In the lab, SmPd2Al3 (P6/mmm) shows a volume of 17.76 Å³/atom (diffraction).
Q: What does r²SCAN+D4 give for SmPd2Al3 (P6/mmm)?
A: The average volume per atom is 17.6 Å³/atom.

Q: What does r²SCAN give for the (100) facet of Nb2Se (C2/m) (Se-terminated, with 2 Nb beneath)?
A: The work function φ is 3.94 eV.

Task: estimate the HISS result for TaAu (P4/mmm) (remark: without LO-TO splitting).
Answer: highest-frequency Γ mode without LO–TO splitting 148 1/cm

Task: estimate the r²SCAN+rVV10 result for Ba3LaInS6 (R-3c) (remark: without LO-TO splitting).
Answer: highest-frequency Γ mode without LO–TO splitting 305 1/cm

Q: What does r²SCAN give for the (121) facet of Ta4W (I4/m)?
A: The work function φ is 4.82 eV.

Q: What does r²SCAN give for LaMnAgSi2 (I-4m2)?
A: The La atomic magnetic moment μ(La) is 0.04 μB, the Mn atomic magnetic moment μ(Mn) is 3.79 μB and the Si atomic magnetic moment μ(Si) is -0.05 μB.

Task: estimate the r²SCAN result for HoZn5 (P6_3/mmc).
Answer: Ho-5d N(EF) per eV per Ho atom 0.72 and Zn-3d N(EF) per eV per Zn atom 0.007

Task: estimate the HSE06 + SOC result for valence-band holes in ScPSe2S2 (P-1).
Answer: maximum S²σ/τ at 300 K 9.3 ×10¹⁰ W/(m K² s), maximum S²σ/τ at 600 K 15 ×10¹⁰ W/(m K² s) and maximum S²σ/τ at 900 K 18 ×10¹⁰ W/(m K² s)

Q: What does r²SCAN give for Ca2Pd3Al4Si (P-4m2)?
A: The bare plasma frequency ωpl is 4.95 eV, the Fermi velocity vF (rms) is 6.44 ×10⁵ m/s, the bulk resistivity × electron mean free path is 13.4 ×10⁻¹⁶ Ω m², the minimum plasma energy ħω_p is 3.04 eV, the largest principal value of ωp is 5.67 eV and the product of resistivity and electron mean free path along the most favourable axis is 10.2 ×10⁻¹⁶ Ω m².

Q: What does r²SCAN give for the (100) facet of La2IrIn8 (P4/mmm) (terminated by 5 In, with La2IrIn3 beneath and, on the other side, La2IrIn3-terminated, with 5 In beneath)?
A: The average surface energy is 0.90 J/m2 and the average of the principal surface stresses (mean of both faces, tension positive) is 1.3 N/m.

Q: What does DFT-LDA give for YScGaN3 (P3m1)?
A: The average volume per atom is 11.3 Å³/atom.

Q: What does WC give for SrAg2Si2 (I4/mmm)?
A: The near-Fermi-level density of states (DOS, window half-width ≈ 0.2 eV) is 0.296 states/eV per atom.

Q: What does GGA-PBEsol give for Ti2Au2AlTl (P-4m2)?
A: The average volume per atom is 19.6 Å³/atom.

Task: estimate the r²SCAN result for the (001) facet of Ba2Nb5O9 (P4/mmm).
Answer: surface energy σ 1.11 J/m2

Q: What does HSE06 + SOC give for electrons as charge carriers in cubic RuSe2?
A: The Seebeck coefficient at 600 K and a carrier concentration of 1e+18 cm⁻³ is -446 uV/K, the Seebeck coefficient at 600 K and a carrier concentration of 1e+19 cm⁻³ is -252 uV/K and the Seebeck coefficient at 600 K and a carrier concentration of 1e+20 cm⁻³ is -93 uV/K.

Q: What does r²SCAN give for CuZn3Se4 (P-43m)?
A: The E_form is -0.64 eV atom⁻¹.